DFT results

Calculations on full-Heusler Fe2VSi with r²SCAN yield a V/N of 11.2 Å^3/atom. Experiment gives it a volume of 11.15 Å³/atom (diffraction).
Calculations on Mo2Se3S (P3m1) with r2SCAN+rVV10 and r2SCAN yield an elastic constant C11 of 197 GPa, an elastic constant C12 of 49.0 GPa, an elastic constant C13 of 11.4 GPa, an elastic constant C33 of 48.5 GPa, an elastic constant C44 of 15.5 GPa and an elastic constant C14 of -0.1 GPa.
With r²SCAN, we obtain for Pd7SnSb2Te2 (I4/mmm) a R at λ = 450 nm of 60 %, a R at λ = 550 nm of 70 %, a R at λ = 633 nm of 71 % and a R at λ = 650 nm of 70 %.
With r2SCAN+U, we obtain for Co2GeO3 (P-1) an energy above the convex hull of 261 meV per atom and a mass density of 5.29 g/cm3.
Calculations on KTl2PaI8 (P2/m) with r2SCAN+rVV10 yield a Pa 5f orbital occupancy per atom of 1.7, an occupied Pa 5f band center relative to the valence band maximum of -1.72 eV, an I 5p orbital occupancy per atom of 5.2 and an occupied I 5p band center relative to the valence band maximum of -1.85 eV.
With r²SCAN, we obtain for LaB2O4F (Pbca) (evaluated at temperature T = 300 K) a cutoff frequency for 90% of the phonon heat transport of 832 1/cm.
Calculations on CuIrS2 (C2/m) with r²SCAN yield a cohesive energy per atom with spin-orbit coupling (SOC) of 4.39 eV per atom.
With r²SCAN, we obtain for GaN(000-1) covered by ZrIr3 an areal energy density of the interface of 1.40 J/m^2.